Ne has no positive electron affinity: its atomic anion is unbound.

For Fe, the electron affinity is 15 kJ/mol.

Re has an electron affinity of 5.8 kJ/mol.

What is the electron affinity of Mn? It is zero or negative, since the atom doesn't bind an extra electron.

The electron affinity of Be is not positive, as its atom forms no stable anion.

The element Mo has an electron affinity of 72 kJ/mol.

The electron affinity of the Pr atom is 11 kJ/mol.

The electron affinity of Ti is 7.3 kJ/mol.

The electron affinity of Cd is not positive, as its atom forms no stable anion.

The measured electron affinity of Sn is 107 kJ/mol.